Simulation summary

r2SCAN gives a configurationally random alloy of Cu2Hg0.25Fe0.75SiS4 (Pmn21) an atomic volume of 18.2 A^3/atom.
PET-OMat-S (machine-learned potential) predicts that Fe2CoMn3 (P2/m) (P = 8 GPa) has an atomic volume of 10.2 A^3/atom.
r2SCAN gives TiWCo2Si4 (P2/m) an atomic volume of 13.0 A^3/atom.
PBEsol predicts that FePdF6 (R-3) has an atomic volume of 12.9 A^3/atom.
When CeCdAsO (P4/nmm) is measured, the volume is 20.05 Å³/atom (diffraction). r2SCAN predicts that CeCdAsO (P4/nmm) has an atomic volume of 20.3 A^3/atom.
CHGNet 0.3.0 (machine-learned potential) gives TaNb6WC4 (P3m1) an atomic volume of 14.0 A^3/atom.
r2SCAN gives Cu2ZnSnS3Se (Cc) an atomic volume of 20.8 A^3/atom.
r2SCAN+rVV10 predicts that Pb4CdSTe4 (R3m) has an atomic volume of 31.1 A^3/atom.
HSEsol gives Cu2Ni2Zn4SiGe (P2/m) an atomic volume of 13.4 A^3/atom.
As measured, PdH (Fm-3m) has a volume of 8.52 Å³/atom (diffraction). r2SCAN+D3 predicts that beta-palladium hydride has an atomic volume of 8.5 A^3/atom.
r2SCAN+rVV10 predicts that C14H12CdN4OS2 (C2/c) has an atomic volume of 11.0 A^3/atom.
LDA predicts that ZrNiP (P63/mmc) has an atomic volume of 14.1 A^3/atom.
r2SCAN gives Cu4P3Se4 (P-1) an atomic volume of 20.0 A^3/atom.
r2SCAN predicts that CaCo2Si2N (I4/mmm) has an atomic volume of 13.5 A^3/atom.
HSE06 predicts that NbFe5 (F-43m) (P = 6 GPa) has an atomic volume of 13.1 A^3/atom.
r2SCAN gives Ti7Mn8Al (Pm-3m) an atomic volume of 13.8 A^3/atom.